Within r2SCAN+rVV10, Na$_2$Sr$_5$Ca$_4$Sn$_3$O$_4$ in Cmmm, #65 is found to have a computed E$_g$ of 0.00 eV.

Sr$_2$MgAl in P4mm, #99 was studied in HSE06, where its lowest Γ-point phonon frequency excluding acoustic modes (imaginary reported as negative) equals 54.43 cm-1.

Within r²SCAN, the neutral Rh vacancy (V$_\text{Rh}$) in HgRh$_2$S$_4$ in Fd$\bar{3}$m, #227 is found to have a change in total cell magnetization due to one vacancy of 0.00 μ_B.

ZrSn$_2$Br$_8$ in C2/m, #12 was studied in HSE06, where its computed minimum direct band gap equals 3.01 eV, its computed E$_g$ (with SOC) equals 2.81 eV and its computed direct gap E$_g$,dir with spin-orbit coupling included equals 2.97 eV.

Within r²SCAN, V$_4$Mo$_3$W in Fmmm, #69 is found to have a lowest Γ-point phonon frequency excluding acoustic modes (imaginary reported as negative) of 155.6 cm-1.

Within HSE06 + SOC, electrons in Y2P4O13 in C2221 is found to have a Seebeck coefficient at room temperature and a carrier concentration of 1e+18 cm⁻³ of -416 μV K⁻¹, a Seebeck coefficient at room temperature and a carrier concentration of 1e+19 cm⁻³ of -224 μV K⁻¹ and a Seebeck coefficient at room temperature and a carrier concentration of 1e+20 cm⁻³ of -75 μV K⁻¹.

A F substitutional on O (F$_\text{O}$) in lithium niobite in P6$_3$/mmc, #194 was studied in r2SCAN with HSE06 band edges (remark: further charges may be stable), where its d$_{FC}$ (hole capture, initial charge state 0) equals 0.64 eV, its average vibrational quantum for hole capture by a center of charge 0 equals 49 meV and its Huang–Rhys factor (lower bound) for hole capture in the 0 charge state equals 13.0.

Cu$_3$Co$_3$Te$_2$O$_{12}$ in I2$_1$3, #199 was studied in r2SCAN+U, where its effective valence band density of states (300 K) equals 5.2e+20 cm^-3, its separation of the two highest valence bands in the VBM spin channel equals 0.00 eV and its energy separation between the spin-up and spin-down valence-band maxima equals 0.21 eV.

Within r2SCAN+rVV10, La$_2$NiBi$_4$ in P$\bar{4}$m2, #115 is found to have an average Bader charge of La of 1.47 e, an average Bader charge of Ni of -0.44 e and an average Bader charge of Bi of -0.62 e.

Within r²SCAN, AuGaO2 in R-3m is found to have an ε(0) of 12.0.

Within Boltzmann equation in r2SCAN, CuGeAsSe in Pmn2$_1$, #31 (temperature: 300) is found to have a mean phonon Γ/ω (r2SCAN, 300 K) of 1.4 % and a proportion of the phonon thermal conductivity due to interband tunnelling at room temperature in r2SCAN of 0.95 %.

Within r2SCAN with HSE06 band edges, interstitial S in Y2S3 in Pnma (remark: further charges may be stable) is found to have a 0–0 transition energy for electron capture starting from charge state +1 of 0.78 eV, an E$_{rel}$ (e⁻ capture at q = +1) of 0.72 eV, an avg. phonon energy (e⁻ capture at q = +1) of 24 meV, a S (Huang–Rhys, lower bound) for e⁻ capture at q = +1 of 29.6 and a classical barrier for nonradiative electron capture in the +1 charge state of 0.00 eV.

Free carriers (electrons) in HfSnO$_4$ in Cmmm, #65 was studied in r2SCAN + SOC, where its (S²σ/τ)_max at room temperature equals 2.5 ×10¹⁰ W/(m K² s), its (S²σ/τ)_max at T = 600 K equals 6.9 ×10¹⁰ W/(m K² s) and its (S²σ/τ)_max at T = 900 K equals 12 ×10¹⁰ W/(m K² s).

When ErFeO3 (Pnma) is measured, the band gap is 2.1 eV (nanostructure). Within RPBE, ErFeO$_3$ orthoferrite (remark: 4f levels left out) is found to have a computed minimum direct band gap of 0.74 eV.

MoCoRu$_2$ in P4/mmm, #123 was studied in r²SCAN, where its single-crystal elastic constant C11 equals 362 GPa, its single-crystal elastic constant C12 equals 203 GPa, its single-crystal elastic constant C13 equals 209 GPa, its single-crystal elastic constant C33 equals 406 GPa, its single-crystal elastic constant C44 equals 195 GPa and its single-crystal elastic constant C66 equals 213 GPa.

Within PBEsol, with HSE06's band energies, ZnBeSe2 in I-42d is found to have an acoustic-phonon contribution to the hole resistivity, to the nearest 5% of 10 %, a momentum relaxation time τ$_m$ for holes of 33 fs, a μ$_p$ ∥ c (uniaxial crystal) of 92 cm² V⁻¹ s⁻¹, a mobility of holes along the most favourable axis, computed using full matrix elements of 92 cm² V⁻¹ s⁻¹, a magnitude of the thermoelectric power α for hole doping of 10¹⁸ cm⁻³ within that model of 450 μV K⁻¹ and a HSE06 valence-band density-of-states mass of 0.88 m0.